compound  symmetry  case  theory  remark  highest-frequency Γ mode without LO–TO splitting [cm^-1]  measured
Ag3Cu2  P4mm  -  PBEsol  without LO-TO splitting  228  -
B4CO4  I-4  -  r²SCAN  without LO-TO splitting  1174  -
BaSc2ZnSe5  I4/mcm  -  PET-MAD-S 1.6 (machine-learned potential)  without LO-TO splitting  283  -
ordered KBr0.2I0.8  I4/mmm  -  PET-MAD-S 1.6 (machine-learned potential)  without LO-TO splitting  139  -
CaCu2Al  P6_3/mmc  -  PET-OMAD-S (machine-learned potential)  without LO-TO splitting  337  -
NaLi2SbBr6  R-3  -  PET-OMat-S (machine-learned potential)  without LO-TO splitting  254  -
In4PBi3  P-43m  -  optB88-vdW  without LO-TO splitting  243  -
Ba2P  Fm-3m  -  HSE06  without LO-TO splitting  185  -
SrYAl4  F-43m  -  HSE12s+SOC  without LO-TO splitting  344  -
Zn6S2SeTe3  P3m1  -  PET-OMat-S (machine-learned potential)  without LO-TO splitting  303  -
InAl2As3  Imm2  -  PBEsol  without LO-TO splitting  351  -
NiLi7  Fm-3m  -  PBEsol  without LO-TO splitting  456  -
CePO4 (cerium(III) phosphate)  P6_222  -  r2SCAN+U  without LO-TO splitting  1090  CePO4 (monoclinic (monazite type), P21/c): highest zone-centre phonon = 1091 cm⁻¹ (powder, infrared spectroscopy)
ScAlWO6  P-31c  -  r²SCAN  without LO-TO splitting  829  -
MgZr3  I4/mmm  (001) biaxial strain, ε = -1.5%  HSE06  without LO-TO splitting  274  -
MgHg3SeTe3  R3m  -  r²SCAN  without LO-TO splitting  243  -
In2Al2N3As  Cmm2  1.5 GPa  PET-OMat-S (machine-learned potential)  without LO-TO splitting  604  -
SrAg2TiS4  I222  -  r²SCAN  without LO-TO splitting  407  -
rhombohedral bismuth(III) telluride  -  [11-20] axis strained uniaxially by -3%  HSE06+D3(BJ)  without LO-TO splitting  156  unstrained Bi2Te3 (R-3m): highest zone-centre phonon = 134 cm⁻¹ (single crystal, 298 K, A1g Raman mode, bulk, Raman spectroscopy)
Ba2HfO4  I4/mmm  -  r²SCAN  without LO-TO splitting  544  -
Ba3Ag2P4  C2/m  -  r²SCAN  without LO-TO splitting  321  -
Pd2B  Pnnm  (100) biaxial strain, ε = -1.2%  PET-MAD-S 1.6 (machine-learned potential)  without LO-TO splitting  576  -
Ba2N2Te  C2/m  -  HSE06  without LO-TO splitting  1653  -
Li3InAl2Te6  I-4  -  PBEsol  without LO-TO splitting  348  -
Li2PtO3 (lithium platinate)  C2/m  15 GPa  r2SCAN+D3(BJ)  without LO-TO splitting  665  -
CdAlH5  Immm  -  PET-MAD-S 1.6 (machine-learned potential)  without LO-TO splitting  1893  -
HfTiSn2C4  P3m1  -1% biaxial strain in the (11-20) plane  r²SCAN  without LO-TO splitting  749  -
Sc2HfWO  P4/mmm  -  PBEsol  without LO-TO splitting  532  -
Hf3TaP4  P3m1  -  PBEsol  without LO-TO splitting  417  -
CO2 (carbon dioxide)  P4_2/mnm  1 GPa  LDA  without LO-TO splitting  2390  CO2 (alpha-CO2 (cubic), Pa-3): highest zone-centre phonon = 2344 cm⁻¹ (film, 65 K, infrared transmission spectroscopy)
UCoGa5  P4/mmm  -  r²SCAN  without LO-TO splitting  254  -
Sb3AlNAs3  Cm  -3% biaxial strain in the (001) plane  PBEsol  without LO-TO splitting  669  -